Formula  Space group  Case  Theory  Remark  Volume [Å³ per atom]  experiment
U2Re3Si  No. 194  -  r²SCAN  -  17.4  -
GeSe2  No. 166  -  r2SCAN+D3(BJ)  doubtful: it relaxed to a cell whose proportions differ from the given one's by over 8%  23.3  -
MgMn2Pt9  No. 123  -  SevenNet-l3i5 (machine-learned potential)  -  15.4  -
YMgAgAl  No. 216  -  r²SCAN  -  21.0  -
V5Ir  No. 65  +3% equibiaxial strain in (100)  PET-OMAD-S (machine-learned potential)  -  13.3  -
Mg3VN2Se2  No. 7  -  r2SCAN+rVV10  -  16.1  -
MoO3  No. 197  -  SCAN  -  13.3  MoO3 (Pnma): volume 12.69 Å³/atom (diffraction)
RbAg5F8  No. 12  -  r²SCAN  -  15.3  -
AgInZrS4  No. 74  -  r²SCAN  -  22.7  -
InAlS3  No. 169  -  r²SCAN  -  23.8  -
Zr3GeO8  P-43m  -  HSE06  -  10.7  Zr3GeO8 (I-42m): volume 10.91 Å³/atom (diffraction)
Hf4Ru3Cu  Pmmm  -  r²SCAN  -  16.9  -
CaWS4  No. 88  -  PET-OMat-S (machine-learned potential)  -  24.6  -
Ag2B2S3Se  No. 5  -  HSE06  -  16.8  -
C26H20N6O12  No. 2  -  r2SCAN+rVV10  -  9.6  -
Sc3RuGe3  C2/m  -  r²SCAN  -  18.4  -
BaSr2SiO  No. 123  -  r2SCAN+rVV10  -  27.1  -
K2Cu2GeSe4  Ibam  -  r2SCAN+rVV10  -  23.9  -
Be4SO3  No. 215  -  AM05  -  8.6  -
Ta2BeNb3  No. 166  -  HSE06  -  16.8  -
RaSr2Bi2  P-3m1  -  r2SCAN+rVV10  -  45.7  -
CsScTe3  No. 9  -  r2SCAN+rVV10  -  41.9  -
RbScGeCl6  No. 149  -0.75% equibiaxial strain in (10-10)  r2SCAN+rVV10  -  30.2  -
V4O9  No. 62  uniaxially strained by +1% along [010]  MACE-MPA-0 (machine-learned potential)  -  12.2  unstrained V4O9 (Pnma): volume 11.76 Å³/atom (diffraction)
DyCoC  No. 131  -  r²SCAN  -  15.1  -
Zr4Te5S  No. 12  -1.5% equibiaxial strain in (010)  PBEsol  -  24.7  -
Co0.5Ru1.5MnSn  No. 225  statistically disordered mixed crystal  r²SCAN  -  14.7  -
In4Sb3Se  No. 121  -  r2SCAN+SOC  -  35.1  -
Ba2Zr2N5  No. 123  -  PBEsol  -  17.2  -
Pd5Bi  No. 12  -  r²SCAN  -  16.4  -
ZrW2N4  Pbcn  -  r²SCAN  -  11.4  -
TaRh2B4  No. 71  -  HSE06  -  9.4  -